DFT results

crystal; space group; case; method; remark; result; expt.
ZnTa2O6; P42/mnm; temperature: 300; Boltzmann equation in the hybrid HSE06; -; "average lattice thermal conductivity at 300 K from the Boltzmann transport equation (HSE06) 4.37 W m⁻¹ K⁻¹; κL along the lowest-κ direction at 300 K (HSE06, BTE) 3.79 W m⁻¹ K⁻¹; ratio of κL along the most conductive direction to that along the least conductive at 300 K (Boltzmann transport, HSE06) 1.23; average phonon linewidth-to-frequency ratio at 300 K from the Boltzmann transport equation with HSE06 4.27 %; relative coherence contribution to the lattice thermal conductivity at 300 K (BTE, HSE06) 15.73 %"; -
cubic NiO; -; temperature: 300; Boltzmann equation in the hybrid HSE06; without scattering by spins; "average lattice thermal conductivity at 300 K from the Boltzmann transport equation (HSE06) 40.22 W m⁻¹ K⁻¹; κL along the lowest-κ direction at 300 K (HSE06, BTE) 40.22 W m⁻¹ K⁻¹; ratio of κL along the most conductive direction to that along the least conductive at 300 K (Boltzmann transport, HSE06) 1.00"; thermal conductivity 30 W/(m K) (300 K)